Computed values

Task: estimate the r2SCAN+rVV10 result for Cmcm VB(001) on Pm-3m HfIr3(100).
Answer: work of separation 5.81 J/m^2, minimum atom–atom distance between film and substrate 2.08 Å and CPD -1.09 eV

Task: estimate the DFT-PBEsol result for L12 Fe₃Ge.
Answer: majority-spin plasma energy 1.8 eV, majority-spin electronic density of states N_↑(E_F) 0.10 per eV per atom, electron-phonon coupling strength in the majority-spin channel 0.10, majority-spin transport electron-phonon coupling constant 0.10, minority-spin plasma energy 3.1 eV and minority-spin density of states at the Fermi level 0.59 per eV per atom

Task: estimate the r2SCAN+rVV10 result for BC₉N₂Br₂Cl₅F₂ in No. 2.
Answer: cell volume per atom 16.2 Å3/atom
In experiments on BC9N2Br2Cl5F2 (P-1), the volume is 16.62 Å³/atom (90 K, diffraction).

Task: estimate the DFT-r2SCAN result for ytterbium nickel silicide (YbNi₂Si₂) in No. 139.
Answer: nearest-neighbour bond length d(Ni–Si) 2.28 Å and nearest-neighbour bond length d(Yb–Si) 3.03 Å

Task: estimate the r2SCAN + spin-orbit coupling result for electrons in Ba3MgSi2O8 in P-3.
Answer: S (600 K, doping 1e+18 cm⁻³) -669 μV/K, S (600 K, doping 1e+19 cm⁻³) -471 μV/K, S (600 K, doping 1e+20 cm⁻³) -276 μV/K and S (600 K, doping 1e+21 cm⁻³) -99 μV/K

Q: What does DFT-r2SCAN give for potassium lithium vanadium oxide (KLiV₂O₆) in No. 15?
A: The energy offset between the first and second valence bands is 0.00 eV.

Task: estimate the PBEsol+DMFT result for manganese vanadium selenide (MnVSe₃) in No. 11 (biaxial ε_∥ = +0.75%, (001) plane).
Answer: highest long-lived on-site d-electron moment in the paramagnetic (PM) phase 3.792 μ_B and max. d-shell μ_inst 3.929 μ_B

Q: What does DFT-r2SCAN give for the 99Ru Mössbauer spectrum of MgRuO4 in P21/c?
A: The Ru Mössbauer shift δ (w.r.t. Ru metal) is 0.28 mm/s, the eQV_zz(Ru) is 1.02 mm/s, the EFG V_zz (Ru) is 13.2 ×10²¹ V/m² and the Ru-site field-gradient asymmetry parameter is 0.83.

Q: What does r2SCAN+U give for Ba3Np2VO9 in Cc?
A: The ΔE_hull is 65 meV atom⁻¹ and the crystallographic density D_x is 7.75 g/cm³.

Task: estimate the DFT-r2SCAN result for Y2Ag3AuAl4 in P-4m2.
Answer: volume-normalized absorption cross section of a small nanosphere in water (400–700 nm) 24 μm²/μm³ and volume-normalized absorption cross section of a small nanosphere in water (700–1350 nm) 5.0 μm²/μm³

Task: estimate the r2SCAN+DMFT at 600 K with a fixed double counting, paramagnetic, from the conductivity under 0.5 eV result for the Ti-Fe-Co compound Ti₄Fe₃Co in No. 229 (double counting: fixed, bands: r2scan, kelvin: 600, wavelength: 5000).
Answer: plasma energy ħω_p from σ_1(ω) below 0.5 eV in dynamical mean-field theory 3.98 eV

Task: estimate the r2SCAN+rVV10 result for barium platinum sulfide (Ba₆PtS₅) in No. 12.
Answer: vibrational contribution to the free energy at 50 K 22 meV atom⁻¹, vibrational contribution to the free energy at 100 K 15 meV atom⁻¹, vibrational contribution to the free energy at 200 K -11 meV atom⁻¹, vibrational contribution to the free energy at 298 K -48 meV atom⁻¹, vibrational contribution to the free energy at 600 K -208 meV atom⁻¹ and vibrational contribution to the free energy at 1000 K -479 meV atom⁻¹

Q: What does DFT-r2SCAN give for TiMnPtGa in F-43m?
A: The Weiss constant θ is -232 K.

Q: What does r2SCAN+rVV10 give for the 2D heterostructure antimonene/BiClTe?
A: The interlayer adhesion energy is 11.38 meV/Å^2 and the interfacial distance is 3.76 Å.

Q: What does r2SCAN+U give for NaCr₂W₂OF₁₁ in No. 5?
A: The cell volume per atom is 13.7 Å3/atom.

Task: estimate the DFT-r2SCAN result for Mn migration by the interstitial mechanism in ZrSiO4 in I41/amd (zircon-type, charge +3, unpaired electrons: 4).
Answer: migration barrier height along [0 0 1] 0.71 eV and 3D migration energy E_m (upper bound) 1.74 eV

Task: estimate the DFT-HSE06 result for B-site Mg paired with N-site O (MgB–ON) in c-BN.
Answer: magnetic moment (q = 0) 0 μ_B

Q: What does r2SCAN+rVV10 give for CdMoTeO₆ in No. 113?
A: The max. phonon frequency is 974 1/cm, the highest long-wavelength LO phonon frequency ω_LO is 974 1/cm, the DOS-weighted average phonon frequency ω_av is 349 1/cm, the Debye characteristic temperature from the first moment of the phonon spectrum is 669 K, the maximum phonon gap is 109 1/cm and the zero-point vibrational energy is 64.9 meV atom⁻¹.

Q: What does r2SCAN+rVV10 give for AgTe₂Se in No. 160?
A: The D(E_F) with spin-orbit interaction is 0.66 per eV per atom.

Task: estimate the DFT-r2SCAN result for Y3Cu3Zn8 in Immm.
Answer: cell volume per atom 16.9 Å3/atom

Q: What does r2SCAN+rVV10 give for rubidium lithium calcium iodide (Rb₂LiCaI₅) in No. 36?
A: The EFG V_zz (Li) is 0.097 ×10²¹ V/m², the Li-site field-gradient asymmetry parameter is 0.48, the absolute value of the nuclear quadrupole coupling constant of lithium is 0.094 MHz, the highest NQR transition frequency for Li is 0.049 MHz, the EFG V_zz (Ca) is -1.36 ×10²¹ V/m² and the Ca-site field-gradient asymmetry parameter is 0.62.

Q: What does r2SCAN with HSE06 band edges give for Sb-site vanadium in Sr₂SmSbO₆ in No. 14 (remark: further charges may be stable)?
A: The unpaired-electron count n_unp at a net charge of +2 is 0.00, the unpaired-electron count n_unp at a net charge of 0 is 0.00, the unpaired-electron count n_unp at a net charge of -1 is 1 and the unpaired-electron count n_unp at a net charge of -2 is 2.

Task: estimate the DFT-PBEsol result for ZrTi2AlIn2 in I4/mmm.
Answer: cell volume per atom 18.5 Å3/atom

Q: What does DFT-HSE06 give for the (201) surface of La5O2NS4 in C2/m (ending in S over O, from the bulk band edges)?
A: The E_vac − E_CBM is 3.11 eV.

Q: What does Boltzmann equation in r2SCAN give for cadmium beryllium selenide (CdBeSe₂) in No. 122 (temperature: 300)?
A: The orientation-averaged phonon thermal conductivity at 300 K from r²SCAN Boltzmann transport calculations is 7.16 W m-1 K-1, the κ_lat along the lowest-conductivity axis (T = 300 K, BTE, r²SCAN) is 6.28 W m-1 K-1, the ratio of largest to smallest principal lattice thermal conductivity at 300 K from the phonon Boltzmann equation at the r²SCAN level is 1.21 and the mean fractional phonon linewidth ⟨Γ/ω⟩ at T = 300 K from r²SCAN is 0.9 %.

Q: What does r2SCAN+U give for lithium strontium molybdenum oxide (LiSr₄Mo₃O₁₂) in No. 229?
A: The ΔE_hull is 11 meV atom⁻¹ and the crystallographic density D_x is 5.49 g/cm³.

Task: estimate the DFT-r2SCAN result for Eu2Ag6Zn3In8 in R-3m.
Answer: cell volume per atom 21.1 Å3/atom

Q: What does DFT-r2SCAN give for the Nb-V-Cr compound NbVCr in No. 74?
A: The density of states at the Fermi level is 0.45 per eV per atom.

Task: estimate the PET-OMat-S+D3(BJ) (machine-learned potential) result for C₁₈H₄Cl₄N₄S₄ in No. 2 (remark: doubtful: it relaxed to a cell whose proportions differ from the given one's by over 8%).
Answer: cell volume per atom 13.4 Å3/atom
Measurements on it find a volume of 13.47 Å³/atom (93 K, diffraction).

Task: estimate the DFT-r2SCAN result for the Zr-Pd-Al compound ZrPd₄Al₃ in No. 166.
Answer: Zr 4d orbital occupancy per atom 2.8, occupied Zr 4d band center relative to the Fermi level -2.40 eV, Pd 4d orbital occupancy per atom 9.3, occupied Pd 4d band center relative to the Fermi level -3.98 eV, Al 3p orbital occupancy per atom 2.2 and occupied Al 3p band center relative to the Fermi level -3.81 eV

Q: What does optB88-vdW give for Al₂PSb in No. 160 (remark: without LO-TO splitting)?
A: The highest phonon wavenumber at q = 0 (without LO–TO splitting) is 423 1/cm.

Q: What does BEEF-vdW give for the In-Ga-Pb compound In₉GaPb₂ in No. 123 (biaxial ε_∥ = +1%, (010) plane)?
A: The near-Fermi-level density of states (DOS, window half-width ≈ 0.4 eV) is 0.505 states/eV per atom and the mean biaxial stress (tension positive) is 0.618 GPa.